Calculated properties

| Crystal | Space group | System | Theory | Remark | Result | expt. |
|---|---|---|---|---|---|---|
| InGa₅N₆ | No. 26 | - | r2SCAN | - | theoretical density 6.32 g/cm^3; energy relative to the most stable decomposition products 18 meV atom⁻¹; cohesive energy 4.32 eV atom⁻¹ | - |
| K2AgBr4 | P4/mmm | - | HSE06 | - | maximum magnitude of the atomic-sphere moment μ(Ag) 0.28 Bohr magnetons; maximum magnitude of the atomic-sphere moment μ(Br) 0.12 Bohr magnetons | - |
| BaCaMgAs₂ | No. 36 | hole-type charge carriers | HSE06 + SOC | - | thermoelectric power at 300 K and a carrier density of 1e+18 cm⁻³ 400 μV K⁻¹; thermoelectric power at 300 K and a carrier density of 1e+19 cm⁻³ 212 μV K⁻¹; thermoelectric power at 300 K and a carrier density of 1e+20 cm⁻³ 77 μV K⁻¹; thermoelectric power at 300 K and a carrier density of 1e+21 cm⁻³ 28 μV K⁻¹ | - |
| Ba₂BiRuO₆ | No. 225 | - | r²SCAN shifted to the HSE06 gap | - | refractive index n (λ → ∞) 2.65; electronic part of the relative permittivity (εel) 7.03; n(589 nm) 2.96; energy at which direct absorption first reaches 1 per micrometre 1.66 eV; computed absorption edge offset above Eg 0.16 eV; energy at which direct absorption first reaches 10 per micrometre 2.58 eV | - |
| Na₄ZnP₂ | No. 166 | - | r2SCAN | - | B0 27 GPa | - |
| Zr₅Pb₃Sn | No. 193 | - | r2SCAN | - | intraband plasma frequency 2.80 eV; Fermi velocity vF (rms) 3.66 ×10⁵ m/s; ρ0λ product 24.3 ×10⁻¹⁶ Ω m²; min. plasma freq. 2.27 eV; Drude plasma energy (maximum over directions) 3.64 eV; figure of merit ρλ along the optimal transport axis 15.6 ×10⁻¹⁶ Ω m² | - |
| MgIn₂ | No. 155 | - | PET-OMAD-S (machine-learned potential) | - | formation energy from the elements -0.05 eV atom⁻¹ | - |
| CoSi2 on Si(001), with segregated Zn | - | - | r2SCAN | - | interface energy 1.24 J/m^2 | - |
| La₃Bi₁₃Ti₁₂O₄₈ | No. 1 | - | r2SCAN | - | energy offset between the first and second valence bands 0.02 eV | - |
| CuMnCrS₄ | No. 74 | - | HSE06 | - | computed energy band gap 0.00 eV | - |
| thiogallate-type cadmium aluminum sulfide | - | - | LDA | - | average volume per atom 21.3 Å³ per atom | volume = 22.82 Å³/atom (diffraction) |
| YFeRh₄Ga₂ | No. 123 | - | r2SCAN | - | mean ε2 over 800–2500 nm (interband only, no Drude term) 29 | - |
| TaW | No. 8 | - | PBEsol + SOC | - | Drude plasma frequency 6.7 eV; root mean square electron velocity on the Fermi surface 0.67 ×10⁶ m/s; logarithmic moment ωln of the Eliashberg function 17 meV; ħω̄_2 18 meV; electron-phonon coupling constant λ times mean square phonon energy 100 meV²; energy below which phonons contribute 50% of the EPC constant λ 18 meV | - |
| Li₃Mn₂PuS₆ | No. 12 | - | r2SCAN | - | net magnetic moment μ 1.08 μB per atom | - |
| Ca2Ir2Ga3Sn | Cm | - | r2SCAN | - | color coordinate L* 77; CIELAB a* 5; b* 8; CIELAB chroma C* 10 | - |
| C₈H₆ClNO₄ | No. 2 | - | r²SCAN+rVV10 | - | energy above the ground-state hull 428 meV atom⁻¹; cohesive energy 4.92 eV atom⁻¹; theoretical density 1.73 g/cm^3 | - |
| P6/mmm SrAg5(10-10) on P-3m1 CaMg2N2(0001) | - | - | r²SCAN+rVV10 | - | shortest film–substrate distance 2.45 Å; interfacial dipole shift 1.16 eV | - |
| Sb₅B₂₄O₂N₂₂Br₆F | No. 1 | - | rev-vdW-DF2 | - | formation energy from the elements -1.24 eV atom⁻¹ | - |
| La2Ag2O2TeS | P4mm | - | r2SCAN | - | energy offset between the first and second valence bands 0.00 eV | - |
| β-tellurium(VI) oxide | - | Te 3d XPS peak, reference: NiTe2, in space group 164 | r2SCAN | - | core-level binding energy referenced to the VBM 575.16 eV; XPS chemical shift 2.54 eV; initial-state contribution to the binding energy shift 0.85 eV; final-state contribution to the CLS 1.69 eV | - |
| NdP₅ | No. 11 | - | r²SCAN shifted to the HSE06 gap | - | refractive index n (λ → ∞) 3.25; electronic part of the relative permittivity (εel) 10.6; n(589 nm) 3.69; double refraction at long wavelengths 0.160; 589 nm birefringence 0.355; energy at which direct absorption first reaches 1 per micrometre 1.45 eV | - |
| glassy Hf-Si-O (cation ratio Hf:Si = 92:8) | - | - | r²SCAN+rVV10 | a learned potential made the glass; this method failed its lab check; its conductivities tend to be low | Allen–Feldman (AF) thermal conductivity at T = 300 K 0.799 W/(m K); thermal diffusivity α at 300 K 0.323 mm²/s | - |
| AgIn(SO₄)₂ | No. 148 | - | r²SCAN shifted to the HSE06 gap | - | refractive index n (λ → ∞) 1.71; electronic part of the relative permittivity (εel) 2.93; n(589 nm) 1.73; double refraction at long wavelengths 0.017; 589 nm birefringence 0.019; Abbe number Vd 66 | - |
| cubic SrPd₂(111)/GaSe(0001) [P6₃/mmc] interface | - | - | r²SCAN+rVV10 | - | shortest film–substrate distance 2.44 Å; interfacial dipole shift -0.98 eV | - |
| Nd₂TiO₅ | No. 62 | - | r2SCAN | - | dNN(Ti–O) 1.77 Å; dNN(Nd–O) 2.36 Å | - |
| Ti₂Pt₂Ag | No. 127 | - | r2SCAN | - | intraband plasma frequency 3.63 eV; Fermi velocity vF (rms) 3.69 ×10⁵ m/s; ρ0λ product 15.3 ×10⁻¹⁶ Ω m²; min. plasma freq. 3.39 eV; Drude plasma energy (maximum over directions) 4.05 eV; figure of merit ρλ along the optimal transport axis 10.3 ×10⁻¹⁶ Ω m² | - |
| In₂Al₂AsP₃ | No. 156 | - | PBEsol | without LO-TO splitting | ω_max(Γ) 429 1/cm | - |
| potassium fluoride (KF) | No. 221 | - | r2SCAN | - | highest longitudinal-optic (LO) polar mode frequency 323 1/cm | KF (Fm-3m): zone-centre LO phonon = 330 cm⁻¹ |
| RhSi | P21/c | electrons | HSE06 + SOC | - | thermoelectric power at 300 K and a carrier density of 1e+18 cm⁻³ -4 μV K⁻¹; thermoelectric power at 300 K and a carrier density of 1e+19 cm⁻³ -5 μV K⁻¹; thermoelectric power at 300 K and a carrier density of 1e+20 cm⁻³ -8 μV K⁻¹; thermoelectric power at 300 K and a carrier density of 1e+21 cm⁻³ -46 μV K⁻¹ | - |
| U₅O₁₂Cl | No. 51 | - | r²SCAN+U | - | unsigned on-site spin magnetic moment (U, w/ SOC) 0.82 Bohr magnetons | - |
| schafarzikite-type zinc antimonite | - | Te_Sb | HSE06 | further charges may be stable | (−1/+1) charge transition level above the VBM 2.81 eV; (−1/+1) charge transition level below the CBM 0.82 eV; (−3/−1) charge transition level above the VBM 3.15 eV; (−3/−1) charge transition level below the CBM 0.48 eV | - |
| (ClO₂)SbF₆ | No. 13 | - | r²SCAN+rVV10 | - | mean Bader atomic volume of antimony 8.2 Å^3; mean Bader atomic volume of chlorine 10.1 Å^3; mean Bader atomic volume of oxygen 15.3 Å^3; mean Bader atomic volume of fluorine 15.0 Å^3 | - |